First-principles data

Task: estimate the PET-OMAD-S (machine-learned potential) result for distrontium germanide (Sr2Ge) in Fm-3m.
Answer: average linear thermal expansion coefficient at 300 K 19.67 ppm/°C, macroscopic Grüneisen parameter at 300 K 1.381, isobaric heat capacity at 300 K 75.21 J/(mol K) and 298.15 K entropy 138.81 J/(mol K)

Q: What does r2SCAN give for KTO (KTaO3) in R-3?
A: The average linear thermal expansion coefficient at 300 K is 10.60 ppm/°C, the macroscopic Grüneisen parameter at 300 K is 1.122, the isobaric heat capacity at 300 K is 98.05 J/(mol K) and the 298.15 K entropy is 112.90 J/(mol K).
As measured, KTaO3 (Pm-3m) has a heat capacity of 100 J/(mol K) (powder, 303.15 K, differential scanning calorimetry). As measured, KTaO3 (cubic perovskite, Pm-3m) has a linear thermal expansion coefficient of 6.7 10⁻⁶/K (single crystal) and a Grüneisen parameter of 1.4 (298 K).

Q: What does PBEsol give for Sc4PS3 in Pm-3m?
A: The average linear thermal expansion coefficient at 300 K is 11.17 ppm/°C, the macroscopic Grüneisen parameter at 300 K is 1.700, the isobaric heat capacity at 300 K is 183.12 J/(mol K) and the 298.15 K entropy is 197.44 J/(mol K).

Q: What does PET-OMAD-S (machine-learned potential) give for BiPt4Sc4Sb3 in P-43m?
A: The average linear thermal expansion coefficient at 300 K is 8.852 ppm/°C, the macroscopic Grüneisen parameter at 300 K is 1.627, the isobaric heat capacity at 300 K is 288.2 J/(mol K) and the 298.15 K entropy is 431.0 J/(mol K).

Q: What does PBEsol give for NbNi3 in Fmmm?
A: The average linear thermal expansion coefficient at 300 K is 8.874 ppm/°C, the macroscopic Grüneisen parameter at 300 K is 1.904, the isobaric heat capacity at 300 K is 95.16 J/(mol K) and the 298.15 K entropy is 114.28 J/(mol K).

Task: estimate the PBEsol result for AlY3C in Pm-3m.
Answer: average linear thermal expansion coefficient at 300 K 7.121 ppm/°C, macroscopic Grüneisen parameter at 300 K 1.079, isobaric heat capacity at 300 K 113.55 J/(mol K) and 298.15 K entropy 155.10 J/(mol K)

Q: What does r2SCAN give for LuAl in Pm-3m?
A: The average linear thermal expansion coefficient at 300 K is 12.84 ppm/°C, the macroscopic Grüneisen parameter at 300 K is 1.514, the isobaric heat capacity at 300 K is 48.16 J/(mol K) and the 298.15 K entropy is 71.96 J/(mol K).

Task: estimate the PET-OMAD-S (machine-learned potential) result for CdMgSe2 in P-4m2.
Answer: average linear thermal expansion coefficient at 300 K 4.763 ppm/°C, macroscopic Grüneisen parameter at 300 K 0.482, isobaric heat capacity at 300 K 94.52 J/(mol K) and 298.15 K entropy 156.08 J/(mol K)

Task: estimate the r2SCAN result for platinum monosulfide (PtS) in P42/mmc.
Answer: average linear thermal expansion coefficient at 300 K 3.901 ppm/°C, macroscopic Grüneisen parameter at 300 K 0.830, isobaric heat capacity at 300 K 43.32 J/(mol K) and 298.15 K entropy 55.96 J/(mol K)
In experiments on it, the heat capacity is 43.4 J/(mol K) (298.15 K) and the standard entropy is 55.06 J/(mol K) (298 K).

Task: estimate the r2SCAN result for Ga2S2Te in I41md.
Answer: average linear thermal expansion coefficient at 300 K 8.747 ppm/°C, macroscopic Grüneisen parameter at 300 K 0.556, isobaric heat capacity at 300 K 114.15 J/(mol K) and 298.15 K entropy 165.50 J/(mol K)

Task: estimate the PBEsol result for CuGaO2 in C2/m (remark: doubtful: it relaxed to a cell whose proportions differ from the given one's by over 8%).
Answer: average linear thermal expansion coefficient at 300 K 6.630 ppm/°C, macroscopic Grüneisen parameter at 300 K 1.063, isobaric heat capacity at 300 K 78.20 J/(mol K) and 298.15 K entropy 83.56 J/(mol K)
As measured, CuGaO2 (R-3m) has a standard entropy of 83.3 J/(mol K) (298 K).

Q: What does r2SCAN give for zirconium monosilicide (ZrSi) in Fm-3m?
A: The average linear thermal expansion coefficient at 300 K is 7.055 ppm/°C, the macroscopic Grüneisen parameter at 300 K is 1.315, the isobaric heat capacity at 300 K is 44.76 J/(mol K) and the 298.15 K entropy is 50.36 J/(mol K).
When ZrSi (phase not stated) is measured, the linear thermal expansion coefficient is 8.3 10⁻⁶/K.